Calculations on Bi4Se3S3 [Pmc21] with DFT-HSE06 yield a calculated energy gap of 1.70 eV. Calculations on In5 S12 Y3 [P2$_{1}$/m, monoclinic] with DFT-HSE06 yield a calculated energy gap of 2.44 eV. With DFT-HSE06, we obtain for ordered CuAlTe$_{1.5}$S$_{0.5}$ [C2, monoclinic] a calculated energy gap of 2.06 eV. Calculations on La2 W1 [I4/mmm, tetragonal] with HSE03 yield a calculated energy gap of 0.00 eV. Calculations on Cs2 Sn1 Te4 [Pnma, orthorhombic] with DFT-HSE06 yield a calculated energy gap of 1.20 eV. Calculations on 1T-TiSe2 [P-3m1] with optB86b-vdW yield a calculated energy gap of 0.00 eV. When TiSe2 (P-3m1) is measured, the band gap is 0.08 eV (1T, normal (undistorted) phase, single crystal, ARPES). Calculations on FeZrTaO6 [P42nm] with DFT-HSE06 yield a calculated energy gap of 3.60 eV. With DFT-HSE06, we obtain for Na3Np2TaN6 [C2/m] a calculated energy gap of 0.57 eV. Calculations on RuCuAl4 [C2/m] (+1.5% uniaxial strain along [100]) with DFT-r2SCAN yield a calculated energy gap of 0.00 eV. Calculations on Br8 H2 Rb1 Tc1 [C2/m, monoclinic] with DFT-HSE06 yield a calculated energy gap of 0.00 eV. With DFT-HSE06, we obtain for Ag3 Au1 O4 Si1 [P-1, triclinic] a calculated energy gap of 1.87 eV. With vdW-DF-C09, we obtain for ScHfIn [P4/nmm] a calculated energy gap of 0.00 eV. With DFT-HSE06, we obtain for tetragonal CsAuI$_{3}$ perovskite a calculated energy gap of 1.40 eV. Experimentally, it has a band gap of 1.31 eV. Calculations on NaLa2InTe4 [P2/m] with B3LYP yield a calculated energy gap of 1.87 eV. Calculations on Hf1 Mo1 N4 Ti2 [P3m1, trigonal] with DFT-HSE06 yield a calculated energy gap of 0.00 eV. With DFT-HSE06, we obtain for Ga1 Ge1 Na1 S4 [P2$_{1}$/c, monoclinic] a calculated energy gap of 3.67 eV.